Experimental results

formula, source, electron mass [m_e]
AgCl (Fm-3m), experimental, 0.302
"Cd2SnO4 (Fd-3m, film)", experimental, 0.22